Simulation summary

According to DFT-r2SCAN, Y$_3$In in No. 71 has an interband ε$_2$ at 3 eV of 11 and an interband ε$_2$ at 5 eV of 6.8.
According to PBEsol, with HSE06's band energies, BaAs$_2$O$_6$ in No. 162 has a product of the electron mobility and the 3/2 power of the relative DOS effective mass of 17 cm²/(V s) and an electron mobility along the c axis of 38 cm²/(V s).
At the DFT-r2SCAN level, Au$_2$Bi in No. 139 shows a calculated band gap E$_g$ of 0.00 eV. Experiment gives Au2Bi (Fd-3m) a band gap of 0 eV (a metal, no gap).
According to r2SCAN+rVV10, Rb3ErSc2Se6 in C2/m (remark: 4f levels left out) has a formation energy relative to the convex hull of 4 meV atom⁻¹ and a density ρ of 4.90 g/cm3.
According to r2SCAN+rVV10, HfS$_2$ in No. 166 (absolute temperature 600 K) has a lattice thermal conductivity κ$_L$ of 5.8 W/m·K, a lattice thermal conductivity κ$_l$ in the absence of isotopic disorder of 5.8 W/m·K, a phonon thermal conductivity κ$_{ph}$ in grains of size 100 nm of 3.6 W/m·K, a phonon thermal diffusivity of 3.3 mm²/s, a C$_V$ per unit volume of 1.76 MJ/(m³ K) and a heat-capacity-weighted anharmonic linewidth (% of frequency) of 7.0.
At the DFT-r2SCAN level, HgCdTe$_2$(100) in No. 122 shows a surface energy γ of 0.23 J/m2.
At the DFT-HSE06 level, Sr$_4$Cu$_4$ScAl$_3$N$_4$ in No. 107 shows an enthalpy of formation of -0.47 eV per atom.
At the DFT-r2SCAN level, Y$_2$NiAuAl$_6$ in No. 99 shows an elastic modulus c$_{11}$ of 160 GPa, an elastic modulus c$_{12}$ of 52.6 GPa, an elastic modulus c$_{13}$ of 78.8 GPa, an elastic modulus c$_{33}$ of 148 GPa, an elastic modulus c$_{44}$ of 51.8 GPa and an elastic modulus c$_{66}$ of 59.3 GPa.
According to DFT-r2SCAN, ZnRhPuO6 in P-31c has a splitting between the top valence band and the next same-spin band of 0.00 eV.
According to DD-RSH-CAM+SOC, Sr$_4$CdHgAs$_4$ in No. 8 (+1% biaxial (001) strain at constant perpendicular cell length) has a calculated min. direct gap of 0.831 eV.
According to r2SCAN and HSE06, chalcomenite (CuSeO$_3$·2H$_2$O) has a highest polar LO phonon frequency of 3635 cm⁻¹.
According to DFT-r2SCAN, In$_4$BiN$_3$ in No. 215 has a bulk elastic modulus of 91 GPa.